Computed values

DFT-HSE06 predicts that Mn₂ScSe₃ [C2/m, monoclinic] has a calculated smallest valence-to-conduction band separation at the same k-point of 0.39 eV. DFT-r2SCAN gives CrB-type HfAl [Cmcm, orthorhombic] a heat of formation of -0.45 eV/atom. Measurements on HfAl (Cmcm) find a formation enthalpy of -79.79 kJ/mol (direct synthesis calorimetry). DFT-r2SCAN predicts that AuCNS [R3m, rhombohedral] has a lowest zone-center optical phonon frequency (negative if imaginary) of -88.70 cm-1, a mean high-frequency relative permittivity of 4.753 and a static refractive index n(0) averaged over directions of 2.180. DFT-r2SCAN predicts that CoPb2 [I4/mcm] has a heat of formation of 0.32 eV/atom. r2SCAN+SOC predicts that Ag₂CuGaF₆ [C2/m, monoclinic] (remark: doubtful) has a hole effective mass (harmonic mean over directions) of 3.771 m₀. r2SCAN+rVV10 gives Pnma GdGaO3(100) on F-43m CdSe(110) a work of separation per unit area of 0.600 J m-2, a shortest interatomic distance across the interface of 2.22 Å and an interface dipole of -0.720 eV. DFT-r2SCAN gives CdTe [Im3̄, cubic] a r2SCAN electronic dielectric constant of 3.20. Measurements on CdTe (F-43m) find an electronic permittivity of 7.2 (optical dielectric constant). DFT-r2SCAN gives Ba₅HfN₄F₂ [Amm2, orthorhombic] (remark: signs depend on the cell's orientation) a piezoelectric matrix element e15 (stress-charge form) of 0.27 C m⁻², a piezoelectric matrix element e24 (stress-charge form) of -0.60 C m⁻², a piezoelectric matrix element e31 (stress-charge form) of 0.30 C m⁻², a piezoelectric matrix element e32 (stress-charge form) of -0.49 C m⁻² and a piezoelectric matrix element e33 (stress-charge form) of -0.49 C m⁻². DFT-r2SCAN gives YP5 [P21/m] (at 600 K) a 50% thermal conductivity accumulation frequency at 100 nm grain size of 83 cm-1 and a 90% thermal conductivity accumulation frequency at 100 nm grain size of 167 cm-1. RPA@r2SCAN gives Ti₂MoPt [P4/mmm, tetragonal] a heat of formation of -0.59 eV/atom. MS0 predicts that Ag₃Sb [Pmmn, orthorhombic] (+1.5% isotropic strain within the (010) plane) has a near-Fermi-level density of states (DOS, window half-width ≈ 0.2 eV) of 0.207 states/eV per atom, a total energy per atom referenced to zero strain of 3.012 meV/atom and an avg. in-plane stress (+ = tension) of 1.889 GPa. DFT-r2SCAN predicts that Sr2Au6GaSi [R-3m] has a shear elastic modulus of 21.3 GPa, a tensile modulus of 58.8 GPa, a Poisson ratio of 0.38, a ρ_calc of 10.6 g/cc, a K of 82.9 GPa and a universal anisotropy of 1.1.